Computed values

formula & space group & case & theory & remark & result & experiment \\
\hline
Pd$_6$Pt$_3$Al & P2$_1$/m & - & DFT (r2SCAN) & - & ΔE$_{hull}$ 21 meV/atom; E$_{coh}$ 4.81 eV atom⁻¹; total density of states (TDOS) at E$_F$ 1.07 per eV per atom; band value of the electronic specific heat coefficient 25.2 mJ/(mol K²); crystal density 14.02 g/cc; spin-orbit-corrected formation energy per atom -0.283 eV atom⁻¹ & - \\
Sc$_2$RuNi & Fm$\bar{3}$m & - & DFT-PBEsol & - & lowest zone-center optical phonon frequency (negative if imaginary) 160.5 cm⁻¹; coefficient of linear expansion at 300 K averaged over the three principal axes 9.376 ppm/K; Grüneisen parameter at 300 K 1.562; heat capacity C$_p$ at 300 K 95.52 J/(mol K); S_298.15 122.20 J/(mol K) & - \\
Ca$_2$Rh$_3$PtAs$_4$ & P$\bar{4}$m2 & - & DFT (r2SCAN) & - & ΔE$_{hull}$ 98 meV/atom; E$_{coh}$ 4.57 eV atom⁻¹; total density of states (TDOS) at E$_F$ 0.56 per eV per atom; band value of the electronic specific heat coefficient 13.1 mJ/(mol K²); crystal density 8.06 g/cc; spin-orbit-corrected formation energy per atom -0.800 eV atom⁻¹ & - \\
tetragonal Al₄Ru₂PtCo & P4mm & - & PBEsol+DMFT & - & linear specific heat coefficient γ 11.728 mJ/(mol K²) & - \\
Mg5CoO6 & C2/m & - & r2SCAN+U & - & C$_v$(50 K) 8 J/(mol K); C$_v$(100 K) 55 J/(mol K); C$_v$(200 K) 167 J/(mol K); C$_v$(298 K) 224 J/(mol K); C$_v$(600 K) 277 J/(mol K); C$_v$(1000 K) 292 J/(mol K) & - \\
Ca$_2$CrAl$_3$ & P6$_3$/mmc & - & DFT (r2SCAN) & - & ΔE$_{hull}$ 15 meV/atom; E$_{coh}$ 3.34 eV atom⁻¹; total density of states (TDOS) at E$_F$ 0.42 per eV per atom; band value of the electronic specific heat coefficient 6.00 mJ/(mol K²); crystal density 2.75 g/cc & - \\
KMgBi & P4/nmm & - & r2SCAN, harmonic & - & upper-to-lower edge frequency ratio of the lowest phonon band gap (r2SCAN, 1 if no gap) 1.38; ZPVE (r²SCAN) 22.6 meV/atom; vibrational entropy S$_{vib}$ at 298 K (r2SCAN) 127.5 J/(mol K) & - \\
melt-quenched amorphous 53.3HfO$_2$-21.2Y$_2$O$_3$-25.5TiO$_2$ (mol%) & - & - & r2SCAN+rVV10 & a learned potential made the glass & vibrational contribution to the entropy at 300 K 2.39 k_B per atom; zero-point vibrational energy (ZPVE) 66.8 meV/atom & - \\
Ni7GaAs2 & I4/mmm & - & PBEsol+DMFT & - & linear specific heat coefficient γ 12.59 mJ/(mol K²) & - \\
Y$_5$Sn$_3$ & I4/mcm & - & DFT (r2SCAN) & - & ΔE$_{hull}$ 48 meV/atom; E$_{coh}$ 4.62 eV atom⁻¹; total density of states (TDOS) at E$_F$ 0.52 per eV per atom; band value of the electronic specific heat coefficient 9.84 mJ/(mol K²); crystal density 5.88 g/cc; spin-orbit-corrected formation energy per atom -0.820 eV atom⁻¹ & Y5Sn3 (P63/mcm): formation enthalpy = -582.4 kJ/mol (calorimetry) \\
Ti$_4$RhPd & Cmmm & - & DFT (r2SCAN) & - & ΔE$_{hull}$ 13 meV/atom; E$_{coh}$ 5.26 eV atom⁻¹; total density of states (TDOS) at E$_F$ 0.65 per eV per atom; band value of the electronic specific heat coefficient 9.24 mJ/(mol K²); crystal density 7.12 g/cc & - \\
(100) MoIr$_2$Co surface & I4/mmm & 3.8 Å slab & PBEsol+DMFT & - & linear specific heat coefficient γ 53.08 mJ/(mol K²) & - \\
YScAs & P4/nmm & - & DFT (r2SCAN) & - & ΔE$_{hull}$ 28 meV/atom; E$_{coh}$ 4.86 eV atom⁻¹; total density of states (TDOS) at E$_F$ 0.62 per eV per atom; band value of the electronic specific heat coefficient 4.38 mJ/(mol K²); crystal density 5.19 g/cc & - \\
disodium tin trioxide (Na2SnO3) & C2/c & - & DFT (r2SCAN) & - & C$_v$(50 K) 14.4 J/(mol K); C$_v$(100 K) 48.0 J/(mol K); C$_v$(200 K) 97.8 J/(mol K); C$_v$(298 K) 120.6 J/(mol K); C$_v$(600 K) 141.0 J/(mol K); C$_v$(1000 K) 146.4 J/(mol K) & - \\
CaYIr & F$\bar{4}$3m & - & DFT (r2SCAN) & - & ΔE$_{hull}$ 83 meV/atom; E$_{coh}$ 4.98 eV atom⁻¹; total density of states (TDOS) at E$_F$ 0.09 per eV per atom; band value of the electronic specific heat coefficient 0.66 mJ/(mol K²); crystal density 6.83 g/cc; spin-orbit-corrected formation energy per atom -0.511 eV atom⁻¹ & - \\
Nb4AuInC2 & P-6m2 & - & DFT (r2SCAN) & - & ΔE$_{hull}$ 4 meV/atom; E$_{coh}$ 6.36 eV atom⁻¹; total density of states (TDOS) at E$_F$ 0.38 per eV per atom; band value of the electronic specific heat coefficient 7.12 mJ/(mol K²); crystal density 9.55 g/cc; spin-orbit-corrected formation energy per atom -0.518 eV atom⁻¹ & - \\
hcp nickel (Ni) & P6$_3$/mmc & - & PBEsol+DMFT & - & linear specific heat coefficient γ 27.35 mJ/(mol K²) & Ni (phase not stated): Sommerfeld coefficient = 7.3 mJ/(mol K²) (1 to 19 K) \\
ScHf$_3$N$_2$ & P$\bar{3}$m1 & - & DFT (r2SCAN) & - & ΔE$_{hull}$ 100 meV/atom; E$_{coh}$ 6.79 eV atom⁻¹; total density of states (TDOS) at E$_F$ 0.79 per eV per atom; band value of the electronic specific heat coefficient 11.10 mJ/(mol K²); crystal density 10.79 g/cc; spin-orbit-corrected formation energy per atom -1.344 eV atom⁻¹ & - \\
chalcopyrite copper thiogallate (CuGaS2) & I$\bar{4}$2d & - & DFT-PBEsol & - & coefficient of linear expansion at 300 K averaged over the three principal axes 7.546 ppm/K; Grüneisen parameter at 300 K 0.967; heat capacity C$_p$ at 300 K 90.12 J/(mol K); S_298.15 117.52 J/(mol K) & linear thermal expansion coefficient = 8 10⁻⁶/K (chalcopyrite, 295 K, X-ray diffraction), heat capacity = 89.2 J/(mol K) (single crystal) \\
RhPt8Al2 & C2/m & - & DFT (r2SCAN) & - & ΔE$_{hull}$ 58 meV/atom; E$_{coh}$ 5.76 eV atom⁻¹; total density of states (TDOS) at E$_F$ 0.86 per eV per atom; band value of the electronic specific heat coefficient 22.2 mJ/(mol K²); crystal density 17.5 g/cc; spin-orbit-corrected formation energy per atom -0.464 eV atom⁻¹ & - \\
Sr$_2$CoO$_2$Cl$_2$ & I4/mmm & - & r2SCAN+U & - & vib. entropy (50 K) 16.1 J/(mol K); vib. entropy (100 K) 62.3 J/(mol K); vib. entropy (200 K) 145.6 J/(mol K); vib. entropy (298 K) 205.1 J/(mol K); vib. entropy (600 K) 320.6 J/(mol K); vib. entropy (1000 K) 408.1 J/(mol K) & - \\
Ba$_2$Sb$_2$O$_7$ & Imma & - & r2SCAN, harmonic, at constant volume & - & constant-volume heat capacity at 298 K (r2SCAN, harmonic approximation) 218 J/(mol K) & - \\
ZrRuIrGa & F-43m & - & DFT (r2SCAN) & - & ΔE$_{hull}$ 0.0 meV/atom; E$_{coh}$ 6.28 eV atom⁻¹; total density of states (TDOS) at E$_F$ 0.03 per eV per atom; band value of the electronic specific heat coefficient 0.32 mJ/(mol K²); crystal density 12.15 g/cc; spin-orbit-corrected formation energy per atom -0.784 eV atom⁻¹ & - \\
Sc$_2$ZrPd & P4/mmm & - & PBEsol+DMFT & - & linear specific heat coefficient γ 11.176 mJ/(mol K²) & - \\
calcium diantimonide & P2$_1$/m & - & PBEsol+SOC & - & superconducting gap Δ 0.053 meV; λ$_L$ 54 nm; superconducting coherence length 2400 nm; renormalized Sommerfeld coefficient γ$_0$(1 + λ$_{ep}$) 2.6 mJ/(K² mol of formula units); electronic density of states N(E$_F$) for both spin directions 0.25 per eV per atom; intraband plasma frequency Ω$_p$ 4.4 eV & Sommerfeld coefficient = 1.779 mJ/(mol K²) (from 0.55 to 4 K, by heat capacity, on a single crystal) \\
Ir6NiGa5 & Immm & - & PBEsol+DMFT & - & linear specific heat coefficient γ 21.71 mJ/(mol K²) & - \\
TiNiB & Cmcm & - & r2SCAN, quasi-harmonic to first order, at constant pressure, with the electrons' part, if any & - & C$_p$(300 K) from r2SCAN 60.0 J/(mol K) & - \\
CoAu$_5$In$_2$Bi$_2$ & P3m1 & 2 GPa & PBEsol+DMFT & - & linear specific heat coefficient γ 13.44 mJ/(mol K²) & - \\
Sc$_5$As$_4$Te & Immm & - & DFT (r2SCAN) & - & vib. entropy (50 K) 23 J/(mol K); vib. entropy (100 K) 94 J/(mol K); vib. entropy (200 K) 224 J/(mol K); vib. entropy (298 K) 315 J/(mol K); vib. entropy (600 K) 483 J/(mol K); vib. entropy (1000 K) 609 J/(mol K) & - \\
Ca$_3$Au$_2$Zn$_3$ & Cmcm & - & DFT (r2SCAN) & - & ΔE$_{hull}$ 27 meV/atom; E$_{coh}$ 2.74 eV atom⁻¹; total density of states (TDOS) at E$_F$ 0.56 per eV per atom; band value of the electronic specific heat coefficient 10.48 mJ/(mol K²); crystal density 6.57 g/cc; spin-orbit-corrected formation energy per atom -0.566 eV atom⁻¹ & - \\
V$_3$Mn$_4$Ga & R$\bar{3}$m & same cell size and shape as V$_3$Mn$_4$Si & PBEsol+DMFT & - & linear specific heat coefficient γ 27.904 mJ/(mol K²) & - \\
anhydrous magnesium perchlorate (Mg(ClO4)2) & P2$_1$/c & - & DFT (r2SCAN) & - & C$_v$(50 K) 41 J/(mol K); C$_v$(100 K) 84 J/(mol K); C$_v$(200 K) 136 J/(mol K); C$_v$(298 K) 173 J/(mol K); C$_v$(600 K) 232 J/(mol K); C$_v$(1000 K) 256 J/(mol K) & - \\